Calculated properties

Compound	Space group	Case	Functional	Volume [Å³ per atom]	measured
V$_3$Co$_{20}$B$_6$	Fm$\bar{3}$m, cubic	-	r²SCAN	9.6	-
Ti$_2$Rh$_2$BiSb	Pm, monoclinic	-	r²SCAN	19.6	-
Zr$_5$Si$_3$O	P6$_3$/mcm, hexagonal	-	r²SCAN	16.8	-
TiVBi	I4/mmm, tetragonal	-	r2SCAN+rVV10	21.7	-
HfTiBr$_6$	P$\bar{3}$1m, trigonal	+3% biaxial strain in the (11-20) plane	r2SCAN+D3(BJ)	30.7	-
Rh$_6$Zn$_5$Sb	Immm, orthorhombic	-	r²SCAN	13.8	-
FeAl$_2$	Fddd, orthorhombic	-	r²SCAN	13.0	-
Ti2TaPd3	Cmmm	-	r²SCAN	15.6	-
Rb$_3$PbPu$_3$S$_8$	R$\bar{3}$m, rhombohedral	-	r2SCAN+rVV10	29.4	-
Al$_6$ON$_5$Cl	Cc, monoclinic	-	r2SCAN+rVV10	12.1	-
NaGeSbO$_5$	C2/c, monoclinic	-	r²SCAN	12.3	volume 12.21 Å³/atom (diffraction)
Ta$_3$V$_8$Au	P3m1, trigonal	-	r²SCAN	14.8	-
KLiPbCl$_6$	P312, trigonal	-	r2SCAN+rVV10	28.0	-
CoNi$_3$SiGe	P3m1, trigonal	at 9 GPa	LDA	10.2	-
ZnSi$_2$As$_2$Te$_2$	P$\bar{4}$2$_1$m, tetragonal	-	HSE	25.6	-
Mg$_2$Zr$_2$Zn$_{15}$	R$\bar{3}$m, rhombohedral	-	r²SCAN	15.2	-